Simulation summary

When La$_{2}$Ag$_{3}$Zn [Cm, No. 8] is calculated with DFT-r2SCAN, the calculated E$_{gap}$ is 0.00 eV.
We ran B3LYP on Ba6Se3TeS2 [C2/m] (-3% biaxial strain in the (001) plane, other dimensions held) and found that its calculated E$_{gap}$ is 2.92 eV.
When coloradoite (mercury(II) telluride) is calculated with r²SCAN+rVV10, the calculated E$_{gap}$ is 0.00 eV. Experimentally, it has a band gap of 0 eV (a semimetal, at an unstated temperature).
We ran DFT-r2SCAN on HfPdAg [I4mm, No. 107] and found that its calculated E$_{gap}$ is 0.00 eV.
We ran DFT-HSE06 on K$_{2}$Fe(CO$_{3}$)$_{2}$ [C2/m, No. 12] and found that its calculated E$_{gap}$ is 3.91 eV.
When ZrS$_{2}$ (zirconium disulphide) [Fd$\bar{3}$m, No. 227] is calculated with DFT-PBEsol, the calculated E$_{gap}$ is 0.28 eV. Experimentally, ZrS2 (1T octahedral layered, P-3m1) has a band gap of 1.68 eV.
When C18H15NO2 [P-1] is calculated with DFT-HSE06, the calculated E$_{gap}$ is 3.89 eV.
We ran DFT-HSE06 on Ta$_{3}$O$_{7}$F [Cmmm, No. 65] and found that its calculated E$_{gap}$ is 3.77 eV.
When Pu2O2(CN2) [P-3m1] is calculated with DFT-HSE06, the calculated E$_{gap}$ is 2.94 eV.
When TiO (titanium(II) oxide) [P$\bar{6}$2m, No. 189] (biaxial ε$_{∥}$ = +0.75%, (0001) plane) is calculated with HSE03, the calculated E$_{gap}$ is 0.00 eV.
We ran HSE06+D3 on BiSe2 [C2/m] (-1.2% uniaxial strain along [010]) and found that its calculated E$_{gap}$ is 1.29 eV.
When Pb$_{2}$MnO$_{3}$ [P$\bar{3}$m1, No. 164] is calculated with PBEsol+DMFT, the calculated E$_{gap}$ is 0.00 eV.